Cu2CdGeTe2S2 (Fmm2)
functional: r2SCAN
bulk/shear modulus ratio: 2.49
longitudinal sound velocity: 4.12 km s⁻¹
transverse speed of sound: 2.11 km s⁻¹
vm: 2.36 km s⁻¹
Debye temperature: 244 K
theoretical minimum κL: 0.56 W/m·K

Sc4BiS2 (#63)
functional: r2SCAN
remark: metallic, and in good metals electrons carry most of the heat
bulk/shear modulus ratio: 1.96
longitudinal sound velocity: 5.35 km s⁻¹
transverse speed of sound: 2.95 km s⁻¹
vm: 3.29 km s⁻¹
Debye temperature: 355 K
theoretical minimum κL: 0.83 W/m·K

MgHfPd6 (#123)
functional: r2SCAN
remark: metallic, and in good metals electrons carry most of the heat
bulk/shear modulus ratio: 2.70
longitudinal sound velocity: 4.63 km s⁻¹
transverse speed of sound: 2.31 km s⁻¹
vm: 2.59 km s⁻¹
Debye temperature: 309 K
theoretical minimum κL: 0.83 W/m·K

AuP2 (#65)
functional: r2SCAN
remark: metallic, and in good metals electrons carry most of the heat
bulk/shear modulus ratio: 4.11
longitudinal sound velocity: 4.10 km s⁻¹
transverse speed of sound: 1.76 km s⁻¹
vm: 1.99 km s⁻¹
Debye temperature: 221 K
theoretical minimum κL: 0.59 W/m·K

wurtzite beryllium sulfide
functional: r2SCAN
bulk/shear modulus ratio: 1.41
longitudinal sound velocity: 8.95 km s⁻¹
transverse speed of sound: 5.41 km s⁻¹
vm: 5.98 km s⁻¹
Debye temperature: 731 K
theoretical minimum κL: 1.9 W/m·K

Rb3ScSb2Te6 (C2/m)
functional: r2SCAN+rVV10
bulk/shear modulus ratio: 1.71
longitudinal sound velocity: 3.35 km s⁻¹
transverse speed of sound: 1.92 km s⁻¹
vm: 2.13 km s⁻¹
Debye temperature: 193 K
theoretical minimum κL: 0.37 W/m·K

Y2Au4ZnSi3 (#115)
functional: r2SCAN
remark: metallic, and in good metals electrons carry most of the heat
bulk/shear modulus ratio: 3.00
longitudinal sound velocity: 4.24 km s⁻¹
transverse speed of sound: 2.03 km s⁻¹
vm: 2.29 km s⁻¹
Debye temperature: 257 K
theoretical minimum κL: 0.66 W/m·K

Sr3ZnRhO6 (#167)
functional: r2SCAN
bulk/shear modulus ratio: 2.23
longitudinal sound velocity: 5.66 km s⁻¹
transverse speed of sound: 3.00 km s⁻¹
vm: 3.35 km s⁻¹
Debye temperature: 419 K
theoretical minimum κL: 1.1 W/m·K

HfTi2Mn (#71)
functional: r2SCAN
remark: metallic, and in good metals electrons carry most of the heat
bulk/shear modulus ratio: 1.91
longitudinal sound velocity: 5.36 km s⁻¹
transverse speed of sound: 2.98 km s⁻¹
vm: 3.31 km s⁻¹
Debye temperature: 388 K
theoretical minimum κL: 0.97 W/m·K

LaCoZn2 (Cmcm)
functional: r2SCAN
remark: metallic, and in good metals electrons carry most of the heat
bulk/shear modulus ratio: 2.15
longitudinal sound velocity: 4.04 km s⁻¹
transverse speed of sound: 2.16 km s⁻¹
vm: 2.42 km s⁻¹
Debye temperature: 272 K
theoretical minimum κL: 0.66 W/m·K

ScVPt2Sn2 (Pmn21)
functional: r2SCAN
bulk/shear modulus ratio: 2.29
longitudinal sound velocity: 4.44 km s⁻¹
transverse speed of sound: 2.33 km s⁻¹
vm: 2.61 km s⁻¹
Debye temperature: 285 K
theoretical minimum κL: 0.68 W/m·K

DyAgSb2 (P4/nmm)
functional: r2SCAN
remark: metallic, and in good metals electrons carry most of the heat
bulk/shear modulus ratio: 2.17
longitudinal sound velocity: 3.64 km s⁻¹
transverse speed of sound: 1.94 km s⁻¹
vm: 2.17 km s⁻¹
Debye temperature: 223 K
theoretical minimum κL: 0.50 W/m·K

GeSi3 (#115)
functional: r2SCAN
bulk/shear modulus ratio: 1.37
longitudinal sound velocity: 7.55 km s⁻¹
transverse speed of sound: 4.59 km s⁻¹
vm: 5.07 km s⁻¹
Debye temperature: 549 K
theoretical minimum κL: 1.2 W/m·K

KNaTiO3 (#15)
functional: r2SCAN
bulk/shear modulus ratio: 2.20
longitudinal sound velocity: 5.92 km s⁻¹
transverse speed of sound: 3.15 km s⁻¹
vm: 3.52 km s⁻¹
Debye temperature: 433 K
theoretical minimum κL: 1.2 W/m·K

RhPdBi2 (P-3m1)
functional: r2SCAN
remark: metallic, and in good metals electrons carry most of the heat
bulk/shear modulus ratio: 3.31
longitudinal sound velocity: 3.60 km s⁻¹
transverse speed of sound: 1.67 km s⁻¹
vm: 1.88 km s⁻¹
Debye temperature: 200 K
theoretical minimum κL: 0.49 W/m·K

C12H13BrO2 (#5)
functional: r2SCAN+rVV10
bulk/shear modulus ratio: 2.66
longitudinal sound velocity: 3.34 km s⁻¹
transverse speed of sound: 1.67 km s⁻¹
vm: 1.88 km s⁻¹
Debye temperature: 264 K
theoretical minimum κL: 0.83 W/m·K

NbCoRu (#194)
functional: r2SCAN
remark: metallic, and in good metals electrons carry most of the heat
bulk/shear modulus ratio: 2.29
longitudinal sound velocity: 6.21 km s⁻¹
transverse speed of sound: 3.26 km s⁻¹
vm: 3.65 km s⁻¹
Debye temperature: 454 K
theoretical minimum κL: 1.2 W/m·K

antimony sulfate (#14)
functional: r2SCAN
bulk/shear modulus ratio: 1.33
longitudinal sound velocity: 3.70 km s⁻¹
transverse speed of sound: 2.27 km s⁻¹
vm: 2.51 km s⁻¹
Debye temperature: 314 K
theoretical minimum κL: 0.81 W/m·K

FeSb3 (Im-3)
functional: r2SCAN
remark: metallic, and in good metals electrons carry most of the heat
bulk/shear modulus ratio: 1.41
longitudinal sound velocity: 4.41 km s⁻¹
transverse speed of sound: 2.66 km s⁻¹
vm: 2.94 km s⁻¹
Debye temperature: 302 K
theoretical minimum κL: 0.64 W/m·K
expt.: FeSb3 (skutterudite, Im-3): mean speed of sound = 2.39 km/s (film, 295 K, 57Fe nuclear inelastic scattering), Debye temperature = 245 K (film, from elastic constants, nuclear inelastic scattering)

Ba2GaGeN (#11)
functional: r2SCAN+rVV10
bulk/shear modulus ratio: 1.78
longitudinal sound velocity: 3.87 km s⁻¹
transverse speed of sound: 2.19 km s⁻¹
vm: 2.44 km s⁻¹
Debye temperature: 243 K
theoretical minimum κL: 0.52 W/m·K

yellow-phase cesium tin iodide (#62)
functional: r2SCAN+rVV10
bulk/shear modulus ratio: 2.03
longitudinal sound velocity: 2.35 km s⁻¹
transverse speed of sound: 1.28 km s⁻¹
vm: 1.43 km s⁻¹
Debye temperature: 121 K
theoretical minimum κL: 0.22 W/m·K

CaTi4Rh5 (#123)
functional: r2SCAN
remark: metallic, and in good metals electrons carry most of the heat
bulk/shear modulus ratio: 3.08
longitudinal sound velocity: 5.17 km s⁻¹
transverse speed of sound: 2.46 km s⁻¹
vm: 2.77 km s⁻¹
Debye temperature: 328 K
theoretical minimum κL: 0.89 W/m·K

Ta3WRu2 (#74)
functional: r2SCAN
remark: metallic, and in good metals electrons carry most of the heat
bulk/shear modulus ratio: 2.39
longitudinal sound velocity: 5.12 km s⁻¹
transverse speed of sound: 2.65 km s⁻¹
vm: 2.97 km s⁻¹
Debye temperature: 350 K
theoretical minimum κL: 0.91 W/m·K

Mn2IrS6 (#2)
functional: r2SCAN+rVV10
bulk/shear modulus ratio: 1.72
longitudinal sound velocity: 3.90 km s⁻¹
transverse speed of sound: 2.23 km s⁻¹
vm: 2.48 km s⁻¹
Debye temperature: 279 K
theoretical minimum κL: 0.66 W/m·K

Zr4ZnSn (#124)
functional: r2SCAN
remark: metallic, and in good metals electrons carry most of the heat
bulk/shear modulus ratio: 2.14
longitudinal sound velocity: 4.97 km s⁻¹
transverse speed of sound: 2.67 km s⁻¹
vm: 2.98 km s⁻¹
Debye temperature: 319 K
theoretical minimum κL: 0.74 W/m·K

Rb2AuH3 (C2/c)
functional: r2SCAN
bulk/shear modulus ratio: 2.17
longitudinal sound velocity: 2.06 km s⁻¹
transverse speed of sound: 1.10 km s⁻¹
vm: 1.23 km s⁻¹
Debye temperature: 129 K
theoretical minimum κL: 0.29 W/m·K

Ni5Cu3Zn3 (P1)
functional: r2SCAN
remark: metallic, and in good metals electrons carry most of the heat
bulk/shear modulus ratio: 2.68
longitudinal sound velocity: 5.37 km s⁻¹
transverse speed of sound: 2.68 km s⁻¹
vm: 3.01 km s⁻¹
Debye temperature: 398 K
theoretical minimum κL: 1.2 W/m·K

GdMo2Al4 (#139)
functional: r2SCAN
remark: metallic, and in good metals electrons carry most of the heat
bulk/shear modulus ratio: 1.53
longitudinal sound velocity: 6.43 km s⁻¹
transverse speed of sound: 3.80 km s⁻¹
vm: 4.21 km s⁻¹
Debye temperature: 484 K
theoretical minimum κL: 1.2 W/m·K

Sc6Sb5Se (#12)
functional: r2SCAN
remark: metallic, and in good metals electrons carry most of the heat
bulk/shear modulus ratio: 1.63
longitudinal sound velocity: 4.94 km s⁻¹
transverse speed of sound: 2.87 km s⁻¹
vm: 3.19 km s⁻¹
Debye temperature: 326 K
theoretical minimum κL: 0.70 W/m·K

Nb5Ga4 (#193)
functional: r2SCAN
remark: metallic, and in good metals electrons carry most of the heat
bulk/shear modulus ratio: 1.71
longitudinal sound velocity: 6.07 km s⁻¹
transverse speed of sound: 3.48 km s⁻¹
vm: 3.87 km s⁻¹
Debye temperature: 452 K
theoretical minimum κL: 1.1 W/m·K

La2AgSi (#38)
functional: r2SCAN
remark: metallic, and in good metals electrons carry most of the heat
bulk/shear modulus ratio: 2.32
longitudinal sound velocity: 3.82 km s⁻¹
transverse speed of sound: 2.00 km s⁻¹
vm: 2.24 km s⁻¹
Debye temperature: 220 K
theoretical minimum κL: 0.47 W/m·K

V6MnGe (#200)
functional: r2SCAN
remark: metallic, and in good metals electrons carry most of the heat
bulk/shear modulus ratio: 1.63
longitudinal sound velocity: 6.63 km s⁻¹
transverse speed of sound: 3.85 km s⁻¹
vm: 4.27 km s⁻¹
Debye temperature: 540 K
theoretical minimum κL: 1.4 W/m·K